Ge substituting for P in LiPVO4F (P-1) (1 in 4) was studied in DFT-r2SCAN, where its a equals 5.186 Å, its unit-cell edge length b equals 5.322 Å, its lattice parameter c equals 7.310 Å, its average bond length at the dopant site (4 nearest neighbors) equals 1.746 Å and its relative change in mean atomic volume equals 0.959 %.

Ag3Ga2AlSeS5 (P1) was studied in DFT-r2SCAN, where its a equals 5.786 Å, its unit-cell edge length b equals 5.788 Å, its lattice parameter c equals 16.20 Å, its mass density equals 4.608 g/cm3 and its mean nearest-neighbour distance equals 2.351 Å.

Within DFT-r2SCAN, Pt4AgTiCu4 (Pmmm) ((100) biaxial strain, ε = -4.5%) is found to have an a of 3.030 Å, a unit-cell edge length b of 3.407 Å, a lattice parameter c of 13.28 Å, a mass density of 14.41 g/cm3, a mean nearest-neighbour distance of 2.597 Å and a smallest first-neighbour distance of platinum of 2.605 Å.

Within DFT-r2SCAN, VFe (C2/c) (remark: doubtful) is found to have an a of 5.033 Å, a unit-cell edge length b of 8.273 Å, a lattice parameter c of 2.931 Å, a mass density of 7.152 g/cm3, a mean nearest-neighbour distance of 2.516 Å and an average distance between Fe and its 8 nearest neighbours of 2.521 Å.

Within DFT-r2SCAN, KPF6 (R-3) is found to have an a of 7.148 Å, a lattice parameter c of 7.026 Å, a mass density of 2.949 g/cm3, a mean nearest-neighbour distance of 1.772 Å, a smallest first-neighbour distance of fluorine of 1.618 Å and a longest center-to-vertex distance in the F coordination polyhedron of 1.618 Å. As measured, KPF6 (phase not stated) has a density of 2.591 g/cm³.

CaScIn6 (P4/mmm) was studied in DFT-r2SCAN, where its a equals 4.584 Å and its lattice parameter c equals 9.186 Å.

Within rev-vdW-DF2, Re3B (Cmcm) is found to have an a of 2.896 Å, a unit-cell edge length b of 9.379 Å and a lattice parameter c of 7.311 Å. In experiments on it, a = 2.89, b = 9.313, c = 7.258 Å (diffraction, on the paper's own axes).

Within HSEsol, Ba2YGaTe5 (Cmc2_1) is found to have an a of 4.431 Å, a unit-cell edge length b of 20.061 Å and a lattice parameter c of 13.988 Å. Experimentally, Ba2YGaTe5 (Cmc21) has a = 4.441, b = 20.035, c = 14.053 Å (153 K, diffraction, on the paper's own axes).